First-principles data

Formula & Space group & System & observed & Functional & Remark & Result \\
\hline
Zn3FeS4 & I-42m, no. 121 & - & - & MACE-MPA-0 (machine-learned potential) & - & lowest optical phonon frequency at Γ (imaginary shown as negative) 87.32 cm⁻¹ \\
Ag3RuF7 & Cm, no. 8 & - & - & r²SCAN shifted to the HSE06 gap & - & calculated excess of the optical onset over the energy gap 0.02 eV; direct optical absorption onset E_onset at 10 μm⁻¹ 3.51 eV; absorption coefficient at 589 nm from direct transitions 0.00 per μm; ideal solar cell efficiency for a 0.5 μm thick absorber with direct absorption only 9.4 % \\
Cs2NaCrF6 & R-3m, no. 166 & 300 K & - & r²SCAN+U & - & median mean free path (MFP) of heat-conducting phonons 21 nm; median speed of heat-carrying phonons 2.0 km s⁻¹; median lifetime of heat-carrying phonons 9.5 ps \\
TlDyS2 & R-3m, no. 166 & n-type carriers & - & r²SCAN + spin-orbit coupling & - & peak τ-scaled power factor σS²/τ at room temperature 16 ×10¹⁰ W/(m K² s); peak τ-scaled power factor σS²/τ at 600 K 45 ×10¹⁰ W/(m K² s); peak τ-scaled power factor σS²/τ at 900 K 79 ×10¹⁰ W/(m K² s) \\
Rb2YPuO6 & Fm-3m, no. 225 & - & - & r²SCAN+U & - & formation energy relative to the convex hull 12 meV atom⁻¹; calculated density 6.34 g cm⁻³ \\
La2Rh3AgAs4 & P-4m2, no. 115 & - & - & r2SCAN & - & calculated bandgap 0.00 eV \\
Sr2ScO3I & P4/nmm & - & - & r²SCAN+rVV10 & - & layer exfoliation energy 16.1 meV/Å²; energy cost per atom of exfoliating a layer 19 meV atom⁻¹; monolayer ionization energy 6.84 eV \\
TaIrB & Pmma & - & - & r2SCAN & - & mean Ta Bader volume 11.8 Å³; mean Ir Bader volume 16.9 Å³; mean B Bader volume 8.5 Å³ \\
L12 TiIr3 & - & Ti 2p, reference: titanium, in space group 194 & - & r2SCAN & - & binding energy EB (EF = 0) 454.21 eV; core-level ΔEb 0.41 eV; initial-state shift 0.16 eV; BE shift due to core-hole screening 0.25 eV \\
La2CuPtO6 & P2_1/m, no. 11 & - & - & r2SCAN & - & Néel temperature 236 K; magnetic ordering temperature in the mean-field approximation 416 K; Curie-Weiss temperature θCW -214 K \\
MnPd5S & P4/mmm, no. 123 & - & - & r2SCAN & - & d ln μ/d ln V of the magnetic moment μ 0.12; bulk modulus (K) 157 GPa \\
MgB12C2 & Imma & self-trapped electron & - & r2SCAN & no self-trapped carrier was found & EST 0.00 eV \\
film of AgInS2 (110) (I-42d) on ZnSiAs2 (110) (I-42d) & - & - & - & r²SCAN+rVV10 with dielectric-dependent hybrid r²SCAN band edges & not checked against measurements & VBO (AgInS2 relative to ZnSiAs2) -0.94 eV; CBO (AgInS2 relative to ZnSiAs2) -0.96 eV \\
Ni2P & P-62m, no. 189 & - & volume = 11.17 Å³/atom (diffraction) & r²SCAN+rVV10 & - & mean atomic volume 10.8 Å³ per atom \\
CaLaFe2C2 & Imma, no. 74 & - & - & HSEsol & - & average DOS within approximately ±0.4 eV of the Fermi level 0.430 states/eV per atom; energy of mixing ΔE_mix (reference states: CaFeC and LaFeC, both in space group P4/nmm) 14.78 meV atom⁻¹ \\
Na3Fe2(PO4)3 & C2/c & - & - & r²SCAN+U & - & formation energy per atom -2.35 eV atom⁻¹ \\
ZnMoTeO6 & P21212 & - & - & r²SCAN+D4 & - & layer exfoliation energy 29.16 meV/Å² \\
Sr2CoTaO6 & Fm-3m, no. 225 & - & - & PBEsol & doubtful: the cells may be in different spin or electronic states, so their differences needn't come from the stated change & calculated gap between the highest occupied and lowest unoccupied levels 0.793 eV \\
Sr2MgTeO6 & C2/m, no. 12 & vacant oxygen site (Va_O), crystallographic position 8j, x/a = 0.02, y/b = 0.26, z/c = 0.28 & - & r²SCAN with HSE06 band edges & further charges may be stable & (2+/+) defect level above the top of the valence band 2.03 eV; (2+/+) defect level below the bottom of the conduction band 2.55 eV; (+/0) defect level above the top of the valence band 2.26 eV; donor ionization energy (+/0) 2.32 eV \\
Rb3AuPb4 & Pmmn, no. 59 & (110)-oriented surface & - & r2SCAN & - & surface energy σ 0.19 J/m^2 \\
Ti2Ni2Al & P4/mbm, no. 127 & - & - & r2SCAN & - & K0 163 GPa \\
Ni2In contact to AlGaN2 (10-10) & - & - & - & r²SCAN with HSE06 band edges & this method failed its lab check & Schottky barrier height for electrons 2.22 eV; Schottky barrier height for holes 1.97 eV \\
C10H12N2 & P-1, no. 2 & - & - & r²SCAN+D3(BJ) & - & formation energy per atom -0.12 eV atom⁻¹ \\
BaCaMnTe3 & Cmcm, no. 63 & - & - & r²SCAN+rVV10 shifted to the HSE06 gap & - & refractive index n along [100] at λ = 589 nm 2.82; refractive index nb at 589 nm 2.76; refractive index nc at 589 nm 2.87 \\